* Rb2PbCl6 (rubidium hexachloroplumbate(IV)) in P-3m1: PBEsol average volume per atom 29.7 Å^3/atom [measured: Rb2PbCl6 (Fm-3m): volume 29.63 Å³/atom (diffraction)]
* cubic perovskite caesium cadmium bromide in Pm-3m: r2SCAN+rVV10 average volume per atom 33.2 Å^3/atom [measured: volume 30.28 Å³/atom (diffraction)]
* Hf2CN in P63/mmc: BEEF-vdW average volume per atom 12.5 Å^3/atom
* C34H20F4O2 in P-1, at 6 gigapascals: rVV10 (remark: doubtful: the cell isn't fully relaxed) average volume per atom 8.0 Å^3/atom [measured: C34H20F4O2 (P-1) at ambient pressure: volume 10.09 Å³/atom (93 K, diffraction)]
* C26H12N4S2 in P-1: r2SCAN+rVV10 average volume per atom 10.8 Å^3/atom [measured: volume 11.65 Å³/atom (279 K, diffraction)]
* PbZrO3 in P4mm: LDA average volume per atom 14.1 Å^3/atom [measured: PbZrO3 (Pbam): volume 14.27 Å³/atom (100 K, diffraction)]
* Mo5Ir in Cmmm: r2SCAN average volume per atom 15.5 Å^3/atom
* Tl2PbI3Cl in Cm: SevenNet-0 (machine-learned potential) (remark: doubtful: it relaxed to a cell whose proportions differ from the given one's by over 8%) average volume per atom 46.2 Å^3/atom
* Y8C3OS3 in R-3m: r2SCAN average volume per atom 19.5 Å^3/atom
* Bi2MnSe4 (manganese bismuth selenide) in C2/m: r2SCAN+rVV10 average volume per atom 26.4 Å^3/atom
* SrYNi10 in Pmmm: r2SCAN average volume per atom 13.7 Å^3/atom
* Nb3Cr2Mo4 in P-3m1: r2SCAN-L average volume per atom 15.5 Å^3/atom
* Ca2Hf2ZrC3O2 in I4/mmm: r2SCAN average volume per atom 13.1 Å^3/atom
* Pr2CBr in P63/mmc: r2SCAN average volume per atom 24.1 Å^3/atom
* InGa14SnO24 in P1: r2SCANh average volume per atom 10.9 Å^3/atom
* WFeP2 in P63/mmc: r2SCAN average volume per atom 13.4 Å^3/atom
* Sr3RhC4 in C2/m: r2SCAN average volume per atom 18.7 Å^3/atom
* KLa(O2)2 in C2/m: r2SCAN+rVV10 average volume per atom 14.7 Å^3/atom
* LaYSi2 in Amm2: r2SCAN average volume per atom 23.9 Å^3/atom
* CaCrSi2O6 in C2/c: r2SCAN+U average volume per atom 11.5 Å^3/atom
* V7Cr in P-4m2: r2SCAN+rVV10 average volume per atom 13.1 Å^3/atom
* HfSe2.667S0.333 in P21/m, substitutionally disordered alloy: r2SCAN+rVV10 average volume per atom 23.3 Å^3/atom
* Co4CuAl3 in P4mm: r2SCAN average volume per atom 12.0 Å^3/atom
* TiRu2IrAl2 in Cmmm: HSE06 average volume per atom 13.6 Å^3/atom